First-principles data

formula & symmetry & system & functional & result & experiment \\
\hline
CoSn & R-3m & double counting: fixed, bands: pbesol, kelvin: 600 & PBEsol+DMFT at 600 K with a fixed double counting, paramagnetic & DMFT spectral gap in the paramagnetic state 0.0 eV; correlation-induced mass enhancement calculated with DMFT 1.82; electronic specific heat coefficient γ per formula unit from dynamical mean-field theory 14.8 mJ/(mol K²); maximum single-axis long-lived local moment of the paramagnetic phase from DMFT 0.53 Bohr magnetons; largest equal-time local moment ⟨m_z²⟩^(1/2) from dynamical mean-field theory (DMFT) 1.50 Bohr magnetons & CoSn (P6/mmm): band gap = 0 eV (metallic, no gap) \\
Zn9Ni2Y3 & Immm, No. 71 & - & r²SCAN+DMFT at 600 K with a fixed double counting, paramagnetic & DMFT spectral gap in the paramagnetic state 0.0 eV; correlation-induced mass enhancement calculated with DMFT 1.05; electronic specific heat coefficient γ per formula unit from dynamical mean-field theory 22.8 mJ/(mol K²); largest equal-time local moment ⟨m_z²⟩^(1/2) from dynamical mean-field theory (DMFT) 0.93 Bohr magnetons; maximum single-axis long-lived local moment of the paramagnetic phase from DMFT 0.05 Bohr magnetons & - \\
TiPdSi & Pnma & - & PBEsol+DMFT at 600 K with a fixed double counting, paramagnetic & DMFT spectral gap in the paramagnetic state 0.0 eV; correlation-induced mass enhancement calculated with DMFT 1.18; electronic specific heat coefficient γ per formula unit from dynamical mean-field theory 1.0 mJ/(mol K²); largest equal-time local moment ⟨m_z²⟩^(1/2) from dynamical mean-field theory (DMFT) 1.63 Bohr magnetons; maximum single-axis long-lived local moment of the paramagnetic phase from DMFT 0.09 Bohr magnetons & - \\
Sn3Zn2Pd8Ti3 & Pm-3m, No. 221 & - & PBEsol+DMFT at 600 K with a fixed double counting, paramagnetic & DMFT spectral gap in the paramagnetic state 0.0 eV; correlation-induced mass enhancement calculated with DMFT 1.17; electronic specific heat coefficient γ per formula unit from dynamical mean-field theory 19.7 mJ/(mol K²); largest equal-time local moment ⟨m_z²⟩^(1/2) from dynamical mean-field theory (DMFT) 1.62 Bohr magnetons; maximum single-axis long-lived local moment of the paramagnetic phase from DMFT 0.18 Bohr magnetons & - \\